Computed values

| compound | space group | method | remark | maximum zone-center phonon frequency (no LO-TO splitting) [1/cm] | measured |
|---|---|---|---|---|---|
| rock-salt rubidium iodide | - | r2SCAN+rVV10 | without LO-TO splitting | 82 | RbI (Fm-3m): highest zone-centre phonon 76 cm⁻¹ (film, far-infrared transmission) |
| lithium boron nitride | No. 12 | r2SCAN+rVV10 | without LO-TO splitting | 1727 | - |
| BiSb3O6 | No. 1 | r2SCAN+rVV10 | without LO-TO splitting | 693 | - |
| B2 YRh | No. 221 | r2SCAN | without LO-TO splitting | 144 | - |